First-principles data

HSE06 hybrid DFT predicts that VScO4 (Cmcm) has a calculated Eg of 4.59 eV. As measured, VScO4 (I41/amd) has an optical gap of 3.49 eV (77 K, lowest band of the luminescence excitation spectrum).